Simulation summary

compound; symmetry; case; theory; result; expt.
Bi2Se3; Immm; -; r2SCAN+rVV10; total magnetic moment per atom 0.00 μB per atom; -
NiZr3S6; R-3; -; DFT-r2SCAN; "mass per unit volume 4.42 g/cc; formation energy ΔE_cp relative to the most competing phases 61 meV/atom; cohesive energy of the solid 5.52 eV/atom; total density of states (TDOS) at E_F 0.34 per eV per atom"; -
MgCdZnS3; P3m1; -; DFT-PBEsol; "lowest optical-branch frequency at the BZ center (negative for an imaginary mode) 43.40 cm-1; one-third of the trace of the high-frequency dielectric tensor 5.413; directionally averaged lattice thermal conductivity κ_L at 300 K 8.804 W/mK; in-plane (⊥ c) lattice thermal conductivity at 300 K 9.948 W/mK; c-axis lattice thermal conductivity at 300 K 6.514 W/mK; orientation-averaged phonon thermal conductivity at 300 K for isotopically pure material 9.136 W/mK"; -
Be2AsI; C2/m; -; r2SCAN+rVV10; mean atomic volume 22.5 A^3/atom; -
SnSiS2Se2; C2; neutral S vacancy, under +3% of biaxial strain in the (001) plane ({110} on the underlying tetragonal axes), 30-atom cell, from the pure elements; DFT-PBE; energy of formation 1.58 eV; -
LiBPO4F; Cc; -; DFT-HSE06; calculated electronic band gap 8.37 eV; -
TiWSi; P3m1; -; DFT-r2SCAN; "in-plane ρλ product 26.96 10⁻¹⁶ Ω m²; ρ_0λ along c 45.86 10⁻¹⁶ Ω m²"; -
dipotassium tetrabromopalladate (K2PdBr4); P4/mmm; uniaxial [001] strain of +3%, laterally clamped; PBEsol0; calculated electronic band gap 3.21 eV; unstrained K2PdBr4 (P4/mmm): optical gap = 1.82 eV (single crystal, 8 K, optical absorption)
Zr3NiAu2; Cmcm; -; a learned potential, on a structure that the potential relaxed and DFT didn't; "volume after relaxation with a machine-learning interatomic potential instead of DFT 18.77 A^3/atom; MLFF formation energy E_form of the MLFF-optimised structure without DFT re-optimisation -0.492 eV/atom; ML-potential decomposition energy (negative if stable, structure relaxed by the potential and not by DFT) 32 meV/atom"; -
Rb2AgRhI6; P-3m1; -; DFT-PBEsol; formation enthalpy -0.70 eV/atom; -
MoZr3N4; P-6m2; in the HfZr3N4 lattice; DFT-PBEsol; "mean nearest-neighbour distance 2.250 Å; average of the 6 shortest interatomic distances from the Mo site 2.217 Å"; -
TlSe-type TlInS2; I4/mcm; -; DFT-r2SCAN; "maximum eigenvalue of the hole effective-mass tensor 2.18 m₀; energy separation to the next band at the valence band maximum 0.99 eV; smallest splitting between the lowest and next conduction bands near the conduction band minimum 1.81 eV; smallest energy separation to the next band among states near the valence band maximum 0.91 eV"; -
Nb3Al5; P4/mmm; -; PET-OMat-S (machine-learned potential); "G_Hill 59.78 GPa; VRH Young's modulus 156.5 GPa; single-crystal elastic constant C11 181.4 GPa; single-crystal elastic constant C12 148.5 GPa; single-crystal elastic constant C13 92.13 GPa; single-crystal elastic constant C33 201.6 GPa"; -
CuAu-ordered GaAs0.5P0.5; -; -; PET-OMAD-S (machine-learned potential); "single-crystal elastic constant C44 53.42 GPa; VRH Poisson's ratio 0.261; empirically estimated Vickers hardness 6.146 GPa; longitudinal wave velocity of the polycrystalline aggregate 5.139 km s⁻¹; shear sound speed (polycrystalline) 2.922 km s⁻¹; Debye temperature from elastic wave velocities 348.5 K"; -
Ge2BiSbTe5 (010); Cm; 12.1 Å slab; HSE06@PBE; calculated lowest direct band-gap energy E_dir 1.018 eV; -
NaNCO; R3m; -; DFT-PBE; m_e* 0.66 m₀; -
shandite Rh3Sn2S2; -; -; DFT-r2SCAN; formation enthalpy -0.56 eV/atom; -
Ti3TaC2N2; R-3m; -; DFT-PBE; formation enthalpy -1.23 eV/atom; -
FrPaO3; Pm-3m; -; r2SCAN+rVV10; "mass per unit volume 9.50 g/cc; formation energy ΔE_cp relative to the most competing phases -128 meV/atom"; -
YAuSn; P63mc; -; DFT-PBEsol; "N(E) within ~0.2 eV of E_F 0.147 states/eV per atom; Drude ħω_p (rms average over x, y and z) 1.755 eV; free-carrier plasma energy in the ab plane 1.990 eV; bare c-axis plasma frequency ω_p,c 1.151 eV; direction-averaged resistivity scaling figure of merit (ρ_0λ) 84.07 10⁻¹⁶ Ω m²; in-plane ρλ product 69.96 10⁻¹⁶ Ω m²"; -
HfSnS4; I-4; -; AM05; mean atomic volume 29.5 A^3/atom; -
calcium carbodiimide (CaCN2); R-3m; (0001) biaxial strain, ε = +1.5%; DFT-r2SCAN; lowest optical-branch frequency at the BZ center (negative for an imaginary mode) 245.7 cm-1; -
TiGeCSi; P3m1; (11-20) surface, 7.3 Å film; DFT-PBE; calculated electronic band gap 0.38 eV; -
Cs2HgAuF6; I4/mmm; -; DFT-r2SCAN; "mass per unit volume 6.48 g/cc; formation energy ΔE_cp relative to the most competing phases 50 meV/atom; cohesive energy of the solid 3.09 eV/atom"; -